NbFeGa (P-62m)
functional: r2SCAN
cell volume per atom: 14.5 Å³ per atom

Bi<sub>2</sub>GaAlO<sub>6</sub> (P2<sub>1</sub>/c)
functional: r2SCAN
cell volume per atom: 11.2 Å³ per atom

cubic Na<sub>3</sub>Sb, +1.5% (001) biaxial strain
functional: LDA
cell volume per atom: 24.5 Å³ per atom
experimental value: unstrained Na3Sb (P63/mmc): volume 29.48 Å³/atom (diffraction)

PbHgTe<sub>2</sub> (P4/mmm)
functional: r2SCAN
cell volume per atom: 31.5 Å³ per atom

In<sub>2</sub>Ga<sub>2</sub>Se<sub>3</sub>S (Pm)
functional: HSE06
remark: doubtful: the cell may not be fully relaxed
cell volume per atom: 31.1 Å³ per atom

tetradymite-type Sb<sub>2</sub>SeTe<sub>2</sub> (R-3m)
functional: PET-OMAD-S+D3(BJ) (machine-learned potential)
cell volume per atom: 28.0 Å³ per atom
experimental value: volume 30.32 Å³/atom (302 K, diffraction)

Pd<sub>5</sub>Hg (Cmmm)
functional: HSE06
cell volume per atom: 15.7 Å³ per atom

Sr<sub>2</sub>GeAs<sub>4</sub> (I-42d)
functional: r2SCAN+rVV10
cell volume per atom: 27.2 Å³ per atom

NiAs-type BaO (P6<sub>3</sub>/mmc)
functional: HSE06
cell volume per atom: 20.4 Å³ per atom

C<sub>5</sub>H<sub>10</sub>ClNO (P2<sub>1</sub>2<sub>1</sub>2<sub>1</sub>)
functional: r2SCAN+rVV10
cell volume per atom: 9.1 Å³ per atom
experimental value: volume 9.62 Å³/atom (200 K, diffraction)

ordered Mg<sub>0.5</sub>Cd<sub>0.5</sub>S (I-42d)
functional: HSE06
cell volume per atom: 24.0 Å³ per atom

La<sub>2</sub>AsSe (R-3m)
functional: PET-OMAD-S (machine-learned potential)
cell volume per atom: 28.2 Å³ per atom

BaYSnP3 (Cmcm)
functional: r2SCAN+rVV10
cell volume per atom: 26.7 Å³ per atom

Th<sub>3</sub>IrH<sub>4</sub>O<sub>4</sub> (Amm2)
functional: r2SCAN
cell volume per atom: 12.1 Å³ per atom

CaAcBiTe (R3m)
functional: r2SCAN+rVV10
cell volume per atom: 36.6 Å³ per atom

VSbO<sub>5</sub> (P2<sub>1</sub>2<sub>1</sub>2<sub>1</sub>)
functional: r2SCAN
cell volume per atom: 15.3 Å³ per atom

Ga2AlN3 (I-4m2), -2.25% biaxial strain in the (110) plane
functional: mBEEF
cell volume per atom: 10.7 Å³ per atom

Hf<sub>4</sub>AgSi<sub>4</sub> (C2/m)
functional: r2SCAN
cell volume per atom: 17.0 Å³ per atom

UAuSn (P6<sub>3</sub>/mmc)
functional: PBEsol
cell volume per atom: 20.9 Å³ per atom

wurtzite ZnSe, uniaxially strained by +3% along [1-100]
functional: r2SCAN
cell volume per atom: 23.0 Å³ per atom
experimental value: unstrained ZnSe (P63mc): volume 22.39 Å³/atom (diffraction)

Ga<sub>3</sub>Al<sub>2</sub>BAs<sub>6</sub> (P3m1)
functional: LDA
cell volume per atom: 20.9 Å³ per atom

CsAuPbTe<sub>2</sub> (Cmme)
functional: optB88-vdW
cell volume per atom: 41.0 Å³ per atom

AgNi2CoO6 (C2/m)
functional: r2SCAN+U+rVV10
cell volume per atom: 11.1 Å³ per atom

Ca<sub>3</sub>Mg<sub>2</sub>Cu<sub>4</sub> (C2/m)
functional: r2SCAN
cell volume per atom: 21.9 Å³ per atom